In the gas phase, polonium has a first ionization energy of 8.42 eV as a free atom.

For copper, the first ionization energy is 7.73 eV.

For argon, the first ionization energy is 15.76 eV.

Manganese has a first ionization energy of 7.43 eV.